Computed values

Formula; Symmetry; Case; Method; Result; expt.
LiPa2Pt3; C2/m, #12; -; r2SCAN meta-GGA; "plasma frequency ωp 3.31 eV; root-mean-square Fermi velocity 3.04 ×10⁵ m/s; product of resistivity and mean free path 14.9 ×10⁻¹⁶ Ω m²; min. plasma freq. 2.60 eV; largest principal plasma frequency 3.63 eV; figure of merit ρλ along the optimal transport axis 12.7 ×10⁻¹⁶ Ω m²"; -
wurtzite ZnTe; P63mc; +3.6% shear strain between [11-20] and [0001]; r2SCAN meta-GGA; calculated band gap 1.79 eV; ZnTe (P63mc): band gap 2.3 eV (nanostructure, micro-photoluminescence of single nanowires at room temperature)
Mg2Hg2SSe3; P3m1; -3% biaxial strain in the (10-10) plane; r2SCAN meta-GGA; lowest zone-centre optic mode frequency (negative when imaginary) 13.55 cm-1; -
Al3O3(PO4); R3m, #160; -; r2SCAN meta-GGA; "root-mean-square displacement of aluminum along the c axis at 298 K 0.059 angstrom; rms thermal displacement of Al atoms normal to the c axis at 298 K 0.061 angstrom; root-mean-square displacement of phosphorus along the c axis at 298 K 0.049 angstrom; rms thermal displacement of P atoms normal to the c axis at 298 K 0.062 angstrom; root-mean-square displacement of oxygen along the c axis at 298 K 0.077 angstrom; rms thermal displacement of O atoms normal to the c axis at 298 K 0.080 angstrom"; -
Mn(BF4)F; C2/c, #15; -; r²SCAN+U; heat of formation -3.02 eV/atom; -
Li6FeBr6Cl2; I4/mmm; -; r²SCAN+U; "energy above the hull (EAH) 15 meV atom⁻¹; calculated density 3.44 g/cm³"; -
Y2ZnAl; P4/mmm, #123; neutral hydrogen interstitial defect (H_i), 32-site supercell; r2SCAN meta-GGA; largest host-atom relaxation distance 0.193 angstrom; -
TaTiMoS6; P3m1, #156; -; DFT-LDA; DOS within ~0.2 eV of EF 0.473 states/eV per atom; -